Calculated properties

Task: estimate the r2SCAN meta-GGA result for Eu4N3Cl (No. 166).
Answer: ρ 7.68 g/cm³, E_coh per atom 4.54 eV per atom and DOS at the Fermi level 1.55 per eV per atom

Task: estimate the r2SCAN+rVV10 result for Ga2Si4O11 (No. 2).
Answer: magnetic moment 0.00 μB per atom

Q: What does PBE+D3(BJ) give for Mo2SSe3 (No. 156)?
A: The mean atomic volume is 19.1 Å3/atom.

Q: What does DFT (PBE) give for MgO ((111)-plane biaxial strain: +2%)?
A: The mean atomic volume is 10.0 Å3/atom.
Experimentally, unstrained MgO (Fm-3m) has a volume of 9.34 Å³/atom (diffraction).

Q: What does r2SCAN meta-GGA give for NiCuAc2O5 (No. 65)?
A: The magnetic moment is 0.00 μB per atom.

Task: estimate the DFT (PBEsol) result for half-Heusler CdLiAs.
Answer: lowest zone-center optical phonon frequency (negative if imaginary) 156.4 cm⁻¹

Task: estimate the r2SCAN+rVV10 result for RbTl3Te2O6 (No. 5).
Answer: magnetic moment 0.00 μB per atom

Q: What does r2SCAN meta-GGA give for MoMn2O5 (No. 141)?
A: The ρ is 4.31 g/cm³, the E_hull (compound itself excluded from the hull) is 120 meV atom⁻¹ and the E_coh per atom is 5.29 eV per atom.

Q: What does r2SCAN meta-GGA give for Ga2Mg2SrN4 (No. 8)?
A: The magnetic moment is 0.00 μB per atom.

Task: estimate the r2SCAN meta-GGA result for CaRaGe (No. 62).
Answer: mean atomic volume 35.1 Å3/atom

Task: estimate the r2SCAN meta-GGA result for Ge3Si (No. 156) ((0001)-plane biaxial strain: -3%).
Answer: E_strain 27.64 meV atom⁻¹ and half-trace of the in-plane stress tensor (compression negative) -6.925 GPa

Task: estimate the DFT (PBE) result for antifluorite Be2B.
Answer: ρ 2.01 g/cm³, E_hull (compound itself excluded from the hull) 56 meV atom⁻¹, E_coh per atom 4.53 eV per atom and DOS at the Fermi level 0.25 per eV per atom
When it is measured, the density is 1.9 g/cm³ (X-ray density).

Task: estimate the DFT-LDA result for GeTiO3 (No. 38).
Answer: mean atomic volume 11.6 Å3/atom

Task: estimate the DFT (PBE) result for ZrMnGe (Pnma).
Answer: magnetic moment 0.00 μB per atom

Q: What does r2SCAN meta-GGA give for CrCu2O4 (No. 141)?
A: The ρ is 5.43 g/cm³, the E_hull (compound itself excluded from the hull) is 74 meV atom⁻¹, the E_coh per atom is 4.53 eV per atom and the DOS at the Fermi level is 0.21 per eV per atom.

Task: estimate the r2SCAN, for the best-conducting or the mean polarisation result for CuSeS (No. 198).
Answer: lowest plasmon energy for the most conductive or the average polarisation 1.74 eV

Task: estimate the r2SCAN meta-GGA result for AcRhN (No. 131).
Answer: ρ 9.81 g/cm³, E_hull (compound itself excluded from the hull) -62 meV atom⁻¹, E_coh per atom 5.51 eV per atom and DOS at the Fermi level 0.39 per eV per atom

Q: What does r2SCAN meta-GGA give for CaB2O4 (No. 60)?
A: The static εr is 7.3.

Task: estimate the r2SCAN+rVV10 result for InCs2AsCl6 (No. 225) (gap: HSE06, wavelength: 589, thickness: 500).
Answer: calculated Kane energy EP of the lowest direct interband transition 9.71 eV

Q: What does r2SCAN meta-GGA give for BeIrNiB (No. 156)?
A: The mean atomic volume is 10.0 Å3/atom.

Q: What does r2SCAN+rVV10 give for SBrCl3 (No. 7)?
A: The formation enthalpy is -0.22 eV per atom.

Task: estimate the DFT (PBE) result for CrNaTe2 (No. 227).
Answer: maximum atomic magnetic moment μ_max 3.12 μ_B, saturation magnetisation μ_0M_s 0.33 T and energy of the lowest non-ferromagnetic order relative to the ferromagnetic state 34 meV per magnetic atom
Measurements on CrNaTe2 (P-3m1) find a saturation moment per atom of 0.65 μB (single crystal, in a saturating field, 2 K, SQUID magnetometry).

Q: What does r2SCAN meta-GGA give for Rh2Re2W (No. 166) (spin-restricted)?
A: The modulus of rigidity (G) is 142 GPa and the tensile modulus is 373 GPa.

Task: estimate the DFT (PBE) result for HfTaN2 (P-6m2).
Answer: mean atomic volume 11.2 Å3/atom

Q: What does PBE+D3 give for Pb3SnO8 (No. 71)?
A: The calculated band gap is 0.00 eV.

Task: estimate the TASK result for PbFCl-type SrClF.
Answer: calculated TASK lowest direct band gap minus fundamental band gap 0.00 eV

Q: What does r2SCAN meta-GGA give for TaO2F (No. 152)?
A: The magnetic moment is 0.00 μB per atom.

Task: estimate the r2SCAN with spin-orbit coupling result for BiTeBr (P3m1).
Answer: r²SCAN spin-splitting energy ΔE at the VBM 149 meV, Rashba parameter at the VBM (r2SCAN) 2.19 eV Å, fraction of the valence-band-edge spin texture along a single axis (r2SCAN) 50 %, overall weight of one spin axis in the VB-edge spin texture with the r2SCAN meta-GGA 50 % and conduction-band-edge spin splitting calculated with r²SCAN 142 meV

Q: What does DFT (PBEsol) give for NaCl-type YSe?
A: The mean atomic volume is 23.0 Å3/atom.
When YSe (Fm-3m) is measured, the volume is 23.76 Å³/atom (diffraction).

Task: estimate the r2SCAN meta-GGA result for RhCa4Li3N4 (No. 6).
Answer: ρ 3.29 g/cm³, E_hull (compound itself excluded from the hull) 117 meV atom⁻¹ and E_coh per atom 3.78 eV per atom

Task: estimate the SevenNet-l3i5 (machine-learned potential) result for Fe5Pd (No. 187) (remark: without LO-TO splitting).
Answer: highest phonon wavenumber at q = 0 (without LO–TO splitting) 418 cm⁻¹

Task: estimate the r2SCAN meta-GGA result for Fe3O6B (No. 176).
Answer: ρ 4.41 g/cm³, E_hull (compound itself excluded from the hull) 15 meV atom⁻¹ and E_coh per atom 5.61 eV per atom